Simulation summary

r²SCAN gives Hf₄TiN₅ [I4/m] a bulk modulus of 273 GPa. r²SCAN predicts that Ag4Au3Ge [Immm] has a field gradient Vzz (Ge) of 3.73 ×10²¹ V/m², a field gradient's asymmetry (Ge) of 0.79, a quadrupole coupling size (Ge) of 17.7 MHz and a highest NQR line (Ge) of 2.79 MHz. r²SCAN predicts that BaSrPt4Sn2 [P-6m2] has a colour CIELAB (L*) of 77, a colour CIELAB (a*) of 2, a colour CIELAB (b*) of 16 and a colour CIELAB (C*) of 16. r²SCAN predicts that FeRuSi₂ [P4/mmm] has an interband ε2 (0.5 eV) of 48, an interband ε2 (0.75 eV) of 29, an interband ε2 (1 eV) of 19, an interband ε2 (1.25 eV) of 13, an interband ε2 (1.5 eV) of 11 and an interband ε2 (2 eV) of 13. HSE06 gives SnGeB₆ [Imma] a computed band gap of 0.90 eV. r2SCAN+rVV10 with HSE06 band edges predicts that a substitutional N impurity at the S site in As₂SeS₂ [P2₁/c] (Wyck. 4e, frac. coords 0.37 0.63 0.38, defect's lowest-energy growth limit) (remark: further charges may be stable) has a formation energy with Fermi level in mid gap of 2.70 eV. r2SCAN shifted to the HSE06 gap predicts that FeV2S4 [P1] has a refractive index at long wavelengths of 3.84, an electronic permittivity of 14.7, a refractive index at 589 nm of 3.58, a birefringence at long wavelengths of 0.533, a birefringence at 589 nm of 0.666 and an onset of direct absorption at 1 per μm of 1.30 eV. r²SCAN predicts that MgCdO₂ [R3̄m] (+2.4% (0001) biaxial strain) has a lowest optical phonon at the zone centre (negative if imaginary) of 158.9 cm⁻¹, a mean lattice thermal conductivity at 300 K of 6.550 W/(m K), a lattice thermal conductivity across the c axis at 300 K of 6.506 W/(m K), a lattice thermal conductivity along the c axis at 300 K of 6.637 W/(m K) and a mean lattice thermal conductivity at 300 K with a single isotope of each element of 6.671 W/(m K). SevenNet-0+D3(BJ) (machine-learned potential) gives a sheet of BiSe2 [C2/m] (3 layers) a cleavage energy of 0.64 J/m2. MS2 predicts that perovskite NaMgF₃ [Pnma] has an isotropic shear modulus of 46.0 GPa, an isotropic Young's modulus of 115 GPa, an isotropic Poisson's ratio of 0.252, an elastic constant C11 of 145 GPa, an elastic constant C12 of 45.5 GPa and an elastic constant C13 of 55.5 GPa. Experimentally, NaMgF3 (Pnma) has a shear modulus of 46.7 GPa (single crystal, Brillouin spectroscopy). r2SCAN+U predicts that Co₃O₂F₄ [P1̄] has a volume of 10.8 Å³/atom. HSE06 predicts that Tl2MnCl3F [Immm] has a computed band gap of 3.43 eV. PBEsol+DMFT at 600 K with a fixed double counting, paramagnetic predicts that Zr₃TiPb₂N₂ [P3m1] has a paramagnet's gap by DMFT of 0.0 eV, a mass enhancement by DMFT of 1.10, an electronic heat capacity coefficient γ by DMFT, per formula unit of 10.3 mJ/(mol K²), a largest instantaneous local moment along one axis by DMFT of 1.58 μB and a paramagnet's largest lasting local moment along one axis by DMFT of 0.22 μB. r²SCAN predicts that ZnCd₃S₂Te₂ [Fmm2] has a lowest optical phonon at the zone centre (negative if imaginary) of 46.31 cm⁻¹. r²SCAN gives Hf2NbZn [P4/mmm] a mean Bader basin volume (Hf) of 17.4 Å³, a mean Bader basin volume (Nb) of 21.3 Å³ and a mean Bader basin volume (Zn) of 19.8 Å³. r2SCAN+U gives NiCoGeO4 [Imma] a bulk modulus of 202 GPa. r2SCAN+rVV10 with HSE06 band edges gives MgBr₂(0001) (P3̄m1) deposited on InGaSb₂(100) (P4̄m2) [zincblende (110)] a valence offset (film less substrate) of -3.47 eV and a conduction offset (film less substrate) of 1.88 eV. PBEsol gives CaCu₃Ti₄O₁₂ [Im3̄] a net moment of 0.00 μB/atom. r2SCAN shifted to the HSE06 gap gives BaSrHf₂O₆ [I4̄2m] a refractive index at 589 nm (across c) of 2.02 and a refractive index at 589 nm (along c) of 2.03. vdW-DF3-opt1 gives InAu₂Sb [Pm] (ε_[010] = +1.5%, uniaxial) a density of states within about 0.2 eV of the Fermi level of 0.403 states/eV per atom and a mean Fermi velocity of 8.997 10⁵ m/s. r2SCAN+rVV10 predicts that C₁₈H₂₄N₂O₄ [P1̄] has an energy of formation of -0.27 eV/atom. SCAN+rVV10 gives Mg₂Bi₂AsP [C2] (remark: doubtful: the cell and its end members may not have kept one structure) an energy of mixing from Mg2AsP3 and Mg2Bi3As in the C2 structure of 46.87 meV/atom. PBEsol gives In₃GaSb₄ [R3̄m] a bulk modulus of 58 GPa. r2SCAN+rVV10 predicts that Nb₃Si(100) (P4₂/n) on a Ru(101̄1) (P6₃/mmc) substrate has a work of separation of 5.03 J/m², a shortest distance across of 2.36 Å and a contact potential of -1.33 eV.